compound	space group	case	theory	remark	result	measured
Mo₂Ru	P3̄m1	-	HSE06	-	electronic density of states near the Fermi level (within about 0.2 eV) 0.840 states/eV per atom	-
monoclinic GeP	C2/m	-	evGW0 from r2SCAN	-	lowest direct quasiparticle bandgap at the evGW₀ level 1.47 eV	band gap 0.9 eV
Ba2SrGa2Al3	P63/mmc	-	r²SCAN	-	n(Al 3p) per atom summed over filled states 2.4; DOS-weighted average of E − EF over occupied Al 3p states -2.49 eV	-
Ba₂LuCrO₆	Fm3̄m	-	HSE06	-	highest Cr on-site moment magnitude within atom-centered spheres 0.95 Bohr magnetons	-
Ta3MnAl2C	Fd-3m	-	r²SCAN	metallic, and in good metals electrons carry most of the heat	B/G 1.29; longitudinal speed of sound 6.06 km s⁻¹; transverse speed of sound 3.74 km s⁻¹; vm 4.13 km s⁻¹; characteristic Debye temperature Θ 508 K; amorphous limit of the lattice thermal conductivity 1.3 W m⁻¹ K⁻¹	-
Sr₂Au₂CoO₂S₂	I4/mmm	-	PBEsol+SOC	-	calculated electronic band gap 0.00 eV	-
HfIn₅Pt₄	C2/m	-	MACE-MPA-0 (machine-learned potential)	-	vt (polycrystal) 1.710 km s⁻¹; θD from elastic constants 208.3 K	-
Cd₃Zn₇Al₄Se₁₅	P1	nonmagnetic calculation	r²SCAN	-	formation energy from the elements -0.85 eV/atom	-
Sc₃Au₅	P4/mmm	-	r²SCAN	-	lightness (L*) 74; CIELAB red-green coordinate a* -4; CIE b* 2; C* (CIELAB color) 5	-
TlCu(SO4)(OH)	P21/m	-	HSE06	-	calculated monolayer bandgap Eg 4.20 eV	-
P63/mmc WSe2(0001) on P63/mmc AgCoO2(0001)	-	-	r2SCAN+rVV10	-	interface separation energy 0.92 J m⁻²; shortest distance across the interface 2.43 Å; interfacial dipole shift 0.01 eV	-
orthorhombic molybdenum diphosphide (111)/tetragonal silver gallium sulfide (101) interface	-	-	r2SCAN+rVV10	this method failed a lab check: work of separation	interface separation energy 1.16 J m⁻²	-